DFT results

NiAs-type magnesium telluride (P63/mmc, hexagonal) | hybrid DFT (HSE06) | calculated E_gap 1.50 eV; vs experimental value: MgTe (phase not stated): band gap 3.5 eV (approximate value)
Al3CrO6 (Pc, monoclinic) | r2SCAN+U | formation energy from the elements -3.12 eV atom⁻¹
platinum(II) sulfide (PtS) (P42/m, tetragonal), under uniaxial strain of -3% in the [110] direction | DFT-PBEsol | mean atomic volume 16.7 Å^3/atom; vs experimental value: unstrained PtS (P42/mmc): volume 18.36 Å³/atom (diffraction)
Nb6MoNi (I4/mmm, tetragonal) | DFT (r2SCAN) | bulk modulus B 192 GPa
2H delafossite cuprous aluminate, under uniaxial strain of +2.4% in the [11-20] direction | G0W0+BSE (remark: doubtful: the reference from which the result counts may be unsound) | electron–hole binding energy of the lowest direct excitonic state 0.593 eV
CsNa8B21O36 (I-4, tetragonal), hole self-trapping | DFT (r2SCAN) | polaron binding energy 1.43 eV | Et − Ev 3.11 eV | lattice distortion energy 1.68 eV | hopping energy barrier E_hop 0.69 eV
Ti3GaN (Cmcm, orthorhombic) | DFT (r2SCAN) | superconducting energy gap 0.041 meV | λL 62 nm | superconducting coherence length 1300 nm | Sommerfeld constant γ including the electron-phonon factor (1 + λ) 9.1 mJ/(K² mol of formula units) | N_↑(EF) + N_↓(EF) 0.56 per eV per atom | ħΩ_p 3.7 eV
R-3m PdCoO2(0001) on P-1 In4Sn3O12(001) | r2SCAN+rVV10 | shortest nearest-neighbour distance across the interface 2.00 Å | interfacial dipole energy -0.615 eV
NiPdNbTe3 (P21/m) | r2SCAN+rVV10 | Pd quadrupolar coupling constant CQ (absolute value) 76.7 MHz | highest-frequency Pd NQR line 21.7 MHz | EFG Vzz (Nb) -3.47 ×10²¹ V/m² | EFG asymmetry (Nb) 0.56 | Nb quadrupolar coupling constant CQ (absolute value) 26.8 MHz | highest-frequency Nb NQR line 4.36 MHz
TiHSeCl (R3m, rhombohedral) | r2SCAN+rVV10 | mean atomic volume 15.7 Å^3/atom
SrCu2O3 (Cmmm, orthorhombic) | Boltzmann equation in r2SCAN+U (remark: without scattering by spins) | κ_lat anisotropy ratio (max/min) at 300 K from BTE calculations using r2SCAN with a Hubbard U correction 2.75 | minimum over directions of the lattice thermal conductivity κl at 300 K from Boltzmann transport using r2SCAN with a Hubbard U correction 4.62 W/mK | r2SCAN+U direction-averaged lattice thermal conductivity κL at 300 K 8.64 W/mK
La2Ga4O9 (Pbam) | hybrid DFT (HSE06) | calculated E_gap 4.51 eV